DFT results

Crystal & Space group & Case & Theory & Result & measured \\
\hline
NiPdPt2O6 & Pbam & - & r2SCAN+U & formation energy from the elements -0.8 eV/atom & - \\
CuYCaCl6 (0001) surface & P312, trigonal & - & r2SCAN+rVV10 & surface ionization potential 5.5 eV & - \\
L10 CdPd & - & - & r2SCAN meta-GGA & cell volume per atom 17 A^3/atom & volume = 16.64 Å³/atom (diffraction) \\
Rb2B4O7 & Fdd2, orthorhombic & - & r2SCAN+rVV10 & theoretical density 2.99 g/cc; cohesive energy 6.15 eV/atom & - \\
HgAu & P-3m1, trigonal & - & r2SCAN+rVV10 & net magnetization 0.0 μB/atom & - \\
zinc-blende GaSb & F-43m & on the lattice of AlSb & PBEsol0 & calculated bandgap energy 0.8 eV & unstrained GaSb (sphalerite, F-43m): band gap = 0.7 eV \\
Cu3Fe3Ge2S10 & P1 & - & r2SCAN meta-GGA & largest site-resolved magnetic moment 3.43 μ_B; magnetisation μ_0M 0.00 T; energy change from FM to the most stable non-FM ordering -338 meV per magnetic atom & - \\
BiAgCs2Br6 & R-3m, rhombohedral & - & HSEsol & net magnetization 0.0 μB/atom & - \\
Re3Te2Se2Br & P-1, triclinic & free-standing 2D crystal, 2 layers & PBE+D3(BJ) & cleavage energy E_cl 0.4 J/m2 & - \\
zinc blende BeS & F-43m, cubic & -3% uniaxial strain along [111] & DFT (PBE) & E_strain 8.359 meV atom⁻¹; axial stress under uniaxial loading (tensile positive) -5.936 GPa & - \\
trigonal K2GeF6 & - & - & r2SCAN+rVV10 & lowest zone-center optical phonon frequency 93 1/cm; highest Γ-point phonon frequency including LO–TO splitting 652 1/cm & - \\
K3AuO & Pm-3m & at 1.5 GPa & r2SCAN meta-GGA & a 5.126 angstrom; theoretical density 4.072 g/cc; average distance from each atom to its closest neighbor 2.775 angstrom; shortest K–neighbor distance in the first coordination shell 2.563 angstrom; maximum first-shell K–neighbour separation r_max 2.563 angstrom; (V − V_0)/V_0 -5.771 % & K3AuO (Pm-3m) at ambient pressure: a = 5.24 Å (X-ray diffraction) \\
OsF4 & Fdd2, orthorhombic & - & r2SCAN meta-GGA & theoretical density 6.69 g/cc; energy above the lowest-energy combination of other phases 92 meV atom⁻¹; cohesive energy 4.09 eV/atom & - \\
BaSrCl4 & P4/mmm & - & DFT (PBEsol) & m_h* (harmonic average over directions) 1.079 m₀; Hill shear modulus 13.70 GPa; VRH Young's modulus 36.45 GPa; Γ-point frequency of the computational cell's topmost phonon branch 202.7 1/cm; enthalpy of mixing ΔH_mix from the Fm-3m end members SrCl2 and BaCl2 6.791 meV atom⁻¹; ν_H 0.330 & - \\
CrV12 & I4/m, tetragonal & - & DFT (PBE) & net magnetization 0.0 μB/atom & - \\
VCoBa3NaO8 & P3m1, trigonal & - & r2SCAN meta-GGA & formation energy from the elements -2.6 eV/atom & - \\